Calculated properties

| formula | symmetry | case | experiment | method | remark | result |
|---|---|---|---|---|---|---|
| InOsO4 | P21/c | - | - | hybrid DFT (HSE06) | - | calculated band gap 1.7 eV |
| cadmium antimonide | #61 | geometry optimized at the r²SCAN-D4 level | - | DFT (r2SCAN) | - | electronic permittivity 20.4 |
| CrNiP | Pnma | (001) surface, 6.7 Å film | - | DFT-PBEsol | not the ground state | surface energy 2.2 J/m² |
| Sc3Ru2Ag | P4/mmm | - | - | DFT (r2SCAN) | - | colour CIELAB (L*) 72; colour CIELAB (a*) 5; colour CIELAB (b*) 0.00; colour CIELAB (C*) 5 |
| beta-Ga2O3 | C2/m | - | Debye temperature = 738 K | DFT (r2SCAN) | - | highest phonon frequency 803 cm-1; highest longitudinal phonon frequency at gamma 790 cm-1; mean phonon frequency 393 cm-1; Debye temperature of the mean phonon frequency 755 K; widest phonon gap 0 cm-1; zero point energy 73.2 meV/atom |
| NaH | Fm-3m | (001) surface, 9.6 Å film | - | HSE06@PBE | - | calculated smallest direct gap 4.948 eV |
| CeHf<sub>3</sub>O<sub>8</sub> | #1 | Gd-on-Ce substitution | - | r²SCAN with HSE06 band edges | - | emission width at 300 K (electron capture at charge 0) 0.58 eV |
| Pt4In | I4/m | - | - | DFT (r2SCAN) | - | formation energy -0.3 eV per atom |
| RbDy2CuS4 | Cmcm | - | - | r²SCAN shifted to the HSE06 gap | 4f levels left out | calculated onset above band gap 0.58 eV; onset of direct absorption at 10 per μm 3.71 eV; direct absorption at 589 nm 0.00 per μm; efficiency of an ideal solar cell 0.5 μm thick by direct absorption 9.8 % |
| BiCd2O2(AsO4) | Cmc21 | - | - | DFT (r2SCAN) | - | elastic constant (C44) 29.4 GPa; elastic constant (C55) 30.6 GPa; elastic constant (C66) 9.8 GPa |
| dravite (NaMg<sub>3</sub>Al<sub>6</sub>Si<sub>6</sub>O<sub>18</sub>(BO<sub>3</sub>)<sub>3</sub>(OH)<sub>4</sub>) | - | - | - | DFT (r2SCAN) | signs depend on the cell's orientation | piezoelectric stress coefficient (e15) -0.26 C/m²; piezoelectric stress coefficient (e22) -0.02 C/m²; piezoelectric stress coefficient (e31) -0.24 C/m²; piezoelectric stress coefficient (e33) -0.30 C/m² |
| Tl<sub>2</sub>CdSnSe<sub>4</sub> | #121 | - | a = 8.049, c = 6.857 Å (polycrystal, powder X-ray diffraction) | r²SCAN+D3 | - | lattice constant a 8.062 Å; lattice constant c 6.889 Å |